Simulation summary

Task: estimate the r²SCAN result for monoclinic BaCl<sub>2</sub>·2H<sub>2</sub>O (space group P2<sub>1</sub>/c) (remark: without LO-TO splitting).
Answer: top zone-centre optical mode 3652 1/cm

Q: What does r²SCAN give for AgAl(SO4)2 (space group C2/m) (remark: without LO-TO splitting)?
A: The top zone-centre optical mode is 1291 1/cm.

Task: estimate the SevenNet-0 (machine-learned potential) result for Y2Ni2Te (space group P-6m2) (remark: without LO-TO splitting).
Answer: top zone-centre optical mode 177 1/cm

Task: estimate the SevenNet-0 (machine-learned potential) result for In3AlSe6 (space group R3) (+1.5% biaxial strain in the (0001) plane) (remark: without LO-TO splitting).
Answer: top zone-centre optical mode 230 1/cm

Task: estimate the r2SCAN+U result for Ruddlesden-Popper Sr<sub>3</sub>Mn<sub>2</sub>O<sub>7</sub> (remark: without LO-TO splitting).
Answer: top zone-centre optical mode 648 1/cm

Q: What does GGA-PBEsol give for rhombohedral Na<sub>6</sub>B<sub>2</sub>AsP<sub>3</sub> (space group R3) (remark: without LO-TO splitting)?
A: The top zone-centre optical mode is 1082 1/cm.

Q: What does r²SCAN give for rhombohedral KCrS<sub>2</sub> (space group R-3m) (remark: without LO-TO splitting)?
A: The top zone-centre optical mode is 335 1/cm.

Task: estimate the GGA-PBEsol result for trigonal Ga<sub>4</sub>N<sub>3</sub>P (space group P3m1) (remark: without LO-TO splitting).
Answer: top zone-centre optical mode 644 1/cm

Task: estimate the r2SCAN+rVV10 result for C6H8MnN2O4S (space group Cmcm) (remark: has imaginary modes; without LO-TO splitting).
Answer: top zone-centre optical mode 3511 1/cm

Task: estimate the HSE06 result for NbCo2Cu (space group Fm-3m) (-0.75% biaxial strain in the (001) plane) (remark: without LO-TO splitting).
Answer: top zone-centre optical mode 259 1/cm

Task: estimate the r²SCAN result for trigonal GaGeO<sub>3</sub> (space group P-31m) (remark: without LO-TO splitting).
Answer: top zone-centre optical mode 797 1/cm

Q: What does GGA-PBEsol give for LaTaO4 (space group Cmc21) (-1.2% biaxial strain in the (010) plane) (remark: without LO-TO splitting)?
A: The top zone-centre optical mode is 823 1/cm.
Measurements on unstrained LaTaO4 (P21/c) find a highest zone-centre phonon of 832 cm⁻¹ (polycrystal, 97.5% dense, infrared reflectivity fit).

Task: estimate the r²SCAN result for IrAs3 (space group Im-3) (remark: without LO-TO splitting).
Answer: top zone-centre optical mode 289 1/cm

Q: What does HSE06 give for tetragonal BaAu<sub>2</sub>GaGe (space group I-4m2) ((110) plane strained biaxially by -2.25%) (remark: without LO-TO splitting)?
A: The top zone-centre optical mode is 173 1/cm.

Q: What does r²SCAN give for rhombohedral Ga<sub>7</sub>AlSb<sub>8</sub> (space group R3m) (remark: without LO-TO splitting)?
A: The top zone-centre optical mode is 327 1/cm.

Task: estimate the GGA-PBEsol result for tetragonal Sc<sub>2</sub>HfNbGe<sub>2</sub> (space group P-4m2) (with the lattice vectors of Sc<sub>2</sub>TiNbGe<sub>2</sub>) (remark: without LO-TO splitting).
Answer: top zone-centre optical mode 267 1/cm